{"formula": "co-substituted Cu₅Sn₄ (Zn on 3/15 Cu sites, Bi on 2/12 Sn sites)", "xc": "DFT (r2SCAN)", "remark": "it fails the test of stability", "relative volume of formation [%]": -5.60, "Δ_fH [eV/atom]": 0.0192, "energy with respect to the most stable combination of other phases [eV/atom]": 0.080}
{"formula": "SnHg₂SiP₄", "sg": "I4̄, No. 82", "xc": "r²SCAN, harmonic", "ratio of the frequencies just above and just below the lowest phonon gap in r2SCAN (1 for a gapless spectrum)": 1.48, "zero-point vibrational energy (ZPVE) from the r2SCAN meta-GGA [meV/atom]": 40.9, "r2SCAN vibrational entropy at 298 K [J/(mol K)]": 260.8}
{"formula": "CdInSnS4", "sg": "Imma", "xc": "DFT (r2SCAN)", "convex hull distance ΔE_hull [meV/atom]": 74, "cohesion energy [eV atom⁻¹]": 3.27, "total DOS at the Fermi energy [per eV per atom]": 0.35, "bare electronic specific heat coefficient γ [mJ/(mol K²)]": 5.81, "ρ [g/cc]": 4.70, "formation energy E_f calculated with spin–orbit coupling (SOC) [eV atom⁻¹]": -0.620}
{"formula": "Sr₂Te₃O₈", "sg": "C2/c, No. 15", "xc": "DFT (r2SCAN)", "entropy of lattice vibrations at 50 K [J/(mol K)]": 57, "entropy of lattice vibrations at 100 K [J/(mol K)]": 133, "entropy of lattice vibrations at 200 K [J/(mol K)]": 259, "entropy of lattice vibrations at 298 K [J/(mol K)]": 355, "entropy of lattice vibrations at 600 K [J/(mol K)]": 554, "entropy of lattice vibrations at 1000 K [J/(mol K)]": 712}
{"formula": "BiIn₂Ba", "sg": "P4/mmm, No. 123", "xc": "r²SCAN+rVV10", "convex hull distance ΔE_hull [meV/atom]": 140, "cohesion energy [eV atom⁻¹]": 3.01, "total DOS at the Fermi energy [per eV per atom]": 0.48, "bare electronic specific heat coefficient γ [mJ/(mol K²)]": 4.56, "ρ [g/cc]": 7.53, "formation energy E_f calculated with spin–orbit coupling (SOC) [eV atom⁻¹]": -0.503}
{"formula": "Ta₂Ba₃O₇", "sg": "I4/mmm, No. 139", "xc": "DFT (r2SCAN)", "convex hull distance ΔE_hull [meV/atom]": 44, "cohesion energy [eV atom⁻¹]": 6.58, "total DOS at the Fermi energy [per eV per atom]": 0.23, "bare electronic specific heat coefficient γ [mJ/(mol K²)]": 6.5, "ρ [g/cc]": 8.15, "formation energy E_f calculated with spin–orbit coupling (SOC) [eV atom⁻¹]": -3.090}
{"formula": "BaMg2Bi2", "sg": "P-3m1", "xc": "r²SCAN+rVV10", "entropy of lattice vibrations at 50 K [J/(mol K)]": 39.0, "entropy of lattice vibrations at 100 K [J/(mol K)]": 92.0, "entropy of lattice vibrations at 200 K [J/(mol K)]": 165.5, "entropy of lattice vibrations at 298 K [J/(mol K)]": 212.5, "entropy of lattice vibrations at 600 K [J/(mol K)]": 297.5, "entropy of lattice vibrations at 1000 K [J/(mol K)]": 361.0}
{"formula": "a-Co₄₄Fe₃₆P₂₀ (at.%)", "xc": "DFT (r2SCAN)", "remark": "a learned potential made the glass", "S_vib at T = 300 K [k_B per atom]": 3.39, "zero-point energy per atom [meV/atom]": 40.3}
{"formula": "Cu2InAlSe4", "sg": "I-4", "xc": "DFT-PBEsol", "lowest zone-center optical phonon frequency (negative if imaginary) [cm⁻¹]": 55.95, "mean linear thermal expansivity at 300 K [10⁻⁶/K]": 6.852, "heat-capacity-weighted average of the mode Grüneisen parameters at 300 K": 0.816, "heat capacity at 300 K under constant pressure [J/(mol K)]": 188.40, "S at 298.15 K [J/(mol K)]": 291.28}
{"formula": "calcium ferrite-type MgAl2O4", "sg": "Pnma", "xc": "a learned potential, harmonic, on a structure that the potential relaxed and DFT didn't", "upper-to-lower edge frequency ratio of the lowest phonon band gap (machine-learning potential, 1 if no gap)": 1, "zero-point energy from a machine-learned potential [meV/atom]": 87.2, "vibrational contribution to the entropy at T = 298 K (ML potential) [J/(mol K)]": 82.6, "experimental value": "MgAl2O4 (spinel, Fd-3m): standard entropy 80.63 J/(mol K) (298 K, calorimetry)"}
{"formula": "Mo6CuGe", "sg": "Pm-3", "case": "element: Ge", "xc": "a learned potential, harmonic, at constant volume, without any electrons' part, on a structure that the potential relaxed and DFT didn't", "harmonic vibrational heat capacity at T = 298 K using a machine-learning force field (MLFF) [J/(mol K)]": 184.8}
{"formula": "ScPtPdZn", "sg": "I-4m2", "xc": "PBEsol+DMFT", "electronic heat capacity coefficient [mJ/(mol K²)]": 3.620}
{"formula": "Zn₂MgAs₂", "sg": "P3̄m1, No. 164", "xc": "DFT (r2SCAN)", "molar heat capacity at constant volume at 50 K [J/(mol K)]": 42.5, "molar heat capacity at constant volume at 100 K [J/(mol K)]": 86.5, "molar heat capacity at constant volume at 200 K [J/(mol K)]": 112.5, "molar heat capacity at constant volume at 298 K [J/(mol K)]": 119.0, "molar heat capacity at constant volume at 600 K [J/(mol K)]": 123.5, "molar heat capacity at constant volume at 1000 K [J/(mol K)]": 124.0}
{"formula": "delafossite silver indium oxide (AgInO2)", "xc": "PET-OMAD-S (machine-learned potential)", "mean linear thermal expansivity at 300 K [10⁻⁶/K]": 6.712, "heat-capacity-weighted average of the mode Grüneisen parameters at 300 K": 0.992, "heat capacity at 300 K under constant pressure [J/(mol K)]": 83.20, "S at 298.15 K [J/(mol K)]": 109.64}
{"formula": "Al₂NiCoIr₂Hf₂", "sg": "P4̄m2, No. 115", "case": "uniaxial strain ε = -1% along [100]", "xc": "PBEsol+DMFT", "electronic heat capacity coefficient [mJ/(mol K²)]": 22.144}
{"formula": "ZrS2", "sg": "P63mc", "xc": "r²SCAN+rVV10", "molar heat capacity at constant volume at 50 K [J/(mol K)]": 13.8, "molar heat capacity at constant volume at 100 K [J/(mol K)]": 36.3, "molar heat capacity at constant volume at 200 K [J/(mol K)]": 60.0, "molar heat capacity at constant volume at 298 K [J/(mol K)]": 67.5, "molar heat capacity at constant volume at 600 K [J/(mol K)]": 72.9, "molar heat capacity at constant volume at 1000 K [J/(mol K)]": 74.1, "experimental value": "ZrS2 (P-3m1): heat capacity 68.8 J/(mol K) (298 K)"}
{"formula": "SnMn₃Ta₂", "sg": "P6₃/mmc, No. 194", "xc": "DFT (r2SCAN)", "convex hull distance ΔE_hull [meV/atom]": 56, "cohesion energy [eV atom⁻¹]": 4.86, "total DOS at the Fermi energy [per eV per atom]": 0.55, "bare electronic specific heat coefficient γ [mJ/(mol K²)]": 7.80, "ρ [g/cc]": 11.27, "formation energy E_f calculated with spin–orbit coupling (SOC) [eV atom⁻¹]": -0.052}
{"formula": "K2Zn4Mn2Si4O15", "sg": "Imm2", "xc": "r²SCAN+U", "entropy of lattice vibrations at 50 K [J/(mol K)]": 43, "entropy of lattice vibrations at 100 K [J/(mol K)]": 154, "entropy of lattice vibrations at 200 K [J/(mol K)]": 367, "entropy of lattice vibrations at 298 K [J/(mol K)]": 543, "entropy of lattice vibrations at 600 K [J/(mol K)]": 929, "entropy of lattice vibrations at 1000 K [J/(mol K)]": 1250}
{"formula": "ZnAuBa", "sg": "C2/m, No. 12", "xc": "DFT (r2SCAN)", "convex hull distance ΔE_hull [meV/atom]": 43, "cohesion energy [eV atom⁻¹]": 2.86, "total DOS at the Fermi energy [per eV per atom]": 0.58, "bare electronic specific heat coefficient γ [mJ/(mol K²)]": 4.14, "ρ [g/cc]": 8.07, "formation energy E_f calculated with spin–orbit coupling (SOC) [eV atom⁻¹]": -0.555}
{"formula": "BiGaBa₂O", "sg": "P2₁/m, No. 11", "xc": "r²SCAN+rVV10", "entropy of lattice vibrations at 50 K [J/(mol K)]": 39.5, "entropy of lattice vibrations at 100 K [J/(mol K)]": 93.5, "entropy of lattice vibrations at 200 K [J/(mol K)]": 164.5, "entropy of lattice vibrations at 298 K [J/(mol K)]": 210.5, "entropy of lattice vibrations at 600 K [J/(mol K)]": 295.0, "entropy of lattice vibrations at 1000 K [J/(mol K)]": 358.0}
{"formula": "RuNi₃La₂P₄", "sg": "P4̄m2, No. 115", "xc": "DFT (r2SCAN)", "convex hull distance ΔE_hull [meV/atom]": 61, "cohesion energy [eV atom⁻¹]": 5.21, "total DOS at the Fermi energy [per eV per atom]": 0.32, "bare electronic specific heat coefficient γ [mJ/(mol K²)]": 7.6, "ρ [g/cc]": 7.15}
{"formula": "VZrSb", "sg": "I4/mmm, No. 139", "case": "(0 0 1) facet, t_film = 14.3 Å", "xc": "PBEsol+DMFT", "electronic heat capacity coefficient [mJ/(mol K²)]": 7.032}
{"formula": "SnV₂WS₈", "sg": "P2/m, No. 10", "xc": "PBEsol+DMFT", "electronic heat capacity coefficient [mJ/(mol K²)]": 53.48}
{"formula": "CaZn2", "sg": "P63/mmc", "xc": "DFT (r2SCAN)", "convex hull distance ΔE_hull [meV/atom]": 21, "cohesion energy [eV atom⁻¹]": 1.97, "total DOS at the Fermi energy [per eV per atom]": 0.43, "bare electronic specific heat coefficient γ [mJ/(mol K²)]": 3.06, "ρ [g/cc]": 4.86}
{"formula": "Ba2PtGaAl2", "sg": "P4mm", "xc": "DFT (r2SCAN)", "convex hull distance ΔE_hull [meV/atom]": 65, "cohesion energy [eV atom⁻¹]": 3.97, "total DOS at the Fermi energy [per eV per atom]": 0.41, "bare electronic specific heat coefficient γ [mJ/(mol K²)]": 5.76, "ρ [g/cc]": 5.94, "formation energy E_f calculated with spin–orbit coupling (SOC) [eV atom⁻¹]": -0.662}
{"formula": "Pd5Ag3", "sg": "Cmmm", "case": "-0.8% uniaxial strain along [010]", "xc": "PBEsol+DMFT", "electronic heat capacity coefficient [mJ/(mol K²)]": 10.768}
{"formula": "LaCuGaAl2", "sg": "Imm2", "xc": "DFT (r2SCAN)", "convex hull distance ΔE_hull [meV/atom]": 33, "cohesion energy [eV atom⁻¹]": 4.10, "total DOS at the Fermi energy [per eV per atom]": 0.28, "bare electronic specific heat coefficient γ [mJ/(mol K²)]": 3.30, "ρ [g/cc]": 5.59}
{"formula": "Ta6FeAl2", "sg": "P-62m", "case": "on the lattice of Zr6FeAl2", "xc": "PBEsol+DMFT", "electronic heat capacity coefficient [mJ/(mol K²)]": 17.721}
{"formula": "titanium nitride (TiN)", "sg": "P6₃/mmc, No. 194", "xc": "DFT-PBEsol", "lowest zone-center optical phonon frequency (negative if imaginary) [cm⁻¹]": 276.1, "mean linear thermal expansivity at 300 K [10⁻⁶/K]": 4.878, "linear thermal expansion coefficient perpendicular to the c axis at 300 K [10⁻⁶/K]": 4.837, "CTE ∥ c at 300 K [10⁻⁶/K]": 4.959, "heat-capacity-weighted average of the mode Grüneisen parameters at 300 K": 1.254, "heat capacity at 300 K under constant pressure [J/(mol K)]": 37.10, "experimental value": "TiN (Fm-3m): linear thermal expansion coefficient 9.35 10⁻⁶/K (298 to 1373 K), heat capacity 37.2 J/(mol K) (300 K); TiN (δ, Fm-3m): linear thermal expansion coefficient 9.35 10⁻⁶/K (293 to 1273 K)"}
{"formula": "AuNiBaP", "sg": "P4/nmm, No. 129", "case": "(1 0 1) facet, t_film = 7.3 Å", "xc": "PBEsol+DMFT", "electronic heat capacity coefficient [mJ/(mol K²)]": 5.848}
{"formula": "Ag₂GeS₃", "sg": "Imm2, No. 44", "xc": "DFT (r2SCAN)", "entropy of lattice vibrations at 50 K [J/(mol K)]": 52.2, "entropy of lattice vibrations at 100 K [J/(mol K)]": 102.6, "entropy of lattice vibrations at 200 K [J/(mol K)]": 178.8, "entropy of lattice vibrations at 298 K [J/(mol K)]": 232.2, "entropy of lattice vibrations at 600 K [J/(mol K)]": 331.8, "entropy of lattice vibrations at 1000 K [J/(mol K)]": 407.4, "experimental value": "Ag2GeS3 (Cmc21): standard entropy 239.1 J/(mol K) (298 K, EMF)"}
{"formula": "CuNiSr₂Sb₂", "sg": "P6̄m2, No. 187", "xc": "PBEsol+DMFT", "electronic heat capacity coefficient [mJ/(mol K²)]": 15.354}